How well do first-principles methods describe 1T-PtS2 (P-3m1)?

Heat capacity at 300 K. Calculations give 65.7 J/(K mol PtS2) with r2SCAN+rVV10. Measurements give 65.91 J/(mol K) (heat capacity, 298.15 K, evaluated compilation).

Band gap. Calculations give 0.46 eV with DFT (LDA), 1.21 eV with GW (G0W0 from PBE), 1.44 eV with MN12-SX, 0.82 eV with DFT-r2SCAN, 3.68 eV with CAM-B3LYP, on the r2SCAN+rVV10 structure, 0.00 eV with revPBE+D3, 0.18 eV with DFT-PBEsol, 1.21 eV with QSGW, on the r2SCAN+rVV10 structure, 5.55 eV with LC-ωPBE, on the r2SCAN+rVV10 structure, 1.18 eV with GW (G0W0 from r2SCAN), 1.23 eV with DFT-HSE06, 1.04 eV with TASK, 0.79 eV with GW (G0W0 from LDA) and 0.21 eV with rev-vdW-DF2. In the lab it is 0.95 eV and 0.7 eV (powder, quoted from Hulliger).

Cohesive energy. Calculations give 4.31 eV/atom with DFT-r2SCAN, 4.05 eV/atom with the RPA on formation and cohesion (on r2SCAN's orbitals), 4.1 eV/atom with diffusion Monte Carlo, on the r2SCAN+rVV10 structure, 4.38 eV/atom with AFQMC, on the r2SCAN+rVV10 structure, 4.05 eV/atom with RPA, on the r2SCAN+rVV10 structure and 4.54 eV/atom with r2SCAN+rVV10. In the lab it is 4.25 eV per atom (heats of formation).